Computed values

Task: estimate the r²SCAN result for Np2O5 (C2/c).
Answer: bulk modulus 110 GPa

Q: What does PET-OMat-S+D3(BJ) (machine-learned potential) give for ordered Cd0.25Zn0.75O (P-4m2, tetragonal)?
A: The lowest optical phonon at the zone centre (negative if imaginary) is 61.93 cm⁻¹, the mean lattice thermal conductivity at 300 K is 14.90 W/(m K), the lattice thermal conductivity across the c axis at 300 K is 18.22 W/(m K), the lattice thermal conductivity along the c axis at 300 K is 8.275 W/(m K) and the mean lattice thermal conductivity at 300 K with a single isotope of each element is 15.93 W/(m K).

Task: estimate the r²SCAN+D4 result for nickel(II) oxide (Fm-3m, cubic).
Answer: bulk modulus 224 GPa
Measurements on it find a bulk modulus of 192 GPa (low-pressure distorted rock salt, powder, 295 K, synchrotron XRD in diamond anvil cell).

Task: estimate the r²SCAN result for Ba2CuGa7 (P4mm, tetragonal).
Answer: volume 22 Å³/atom